Simulation summary

formula	symmetry	system	functional	remark	result	measured
Cs2ThMo3O12	R3	-	DFT-r2SCAN	-	calculated density 4.79 g/cm^3; formation energy with respect to competing phases 75 meV atom⁻¹; cohesive energy 5.73 eV per atom	Cs2ThMo3O12 (Pnnm): density = 4.727 g/cm³ (single crystal, X-ray density, X-ray structure determination)
B3N2As	I-4m2, No. 119	-1% uniaxial strain along [100]	DFT-PBEsol	-	calculated lowest direct band-gap energy E_dir 0.695 eV	-
In4Ga2As3P3	P1	-	WC	doubtful: it includes the strain energy of another functional's geometry	formation energy referenced to the Imm2 phases of In2GaP3 and In2GaAs3 8.522 meV atom⁻¹	-
U3Au4Ga4	C2/m, No. 12	-	DFT-r2SCAN	-	mean atomic volume 21 Å³ per atom	-
beta-AgI	P63mc, No. 186	at 2 GPa	DFT-PBE	-	calculated lowest direct band-gap energy E_dir 1.363 eV	AgI (wurtzite, P63mc) at ambient pressure: band gap = 2.8 eV (300 K)
Rb2CuInCl6	Fm-3m	-	HSEsol	-	calculated minimum direct band gap 1.37 eV; calculated density 3.71 g/cm^3; formation energy with respect to competing phases 23 meV atom⁻¹	-
Li3Fe3Te2O12	P1, No. 1	-	DFT-r2SCAN	-	calculated minimum direct band gap 1.65 eV	-
LiNiO2	Pna21	-	r2SCAN+U	-	E_f -1.3 eV per atom	LiNiO2 (R-3m): formation enthalpy = -593.2 kJ/mol (powder, 298 K, high-temperature oxide melt drop solution calorimetry)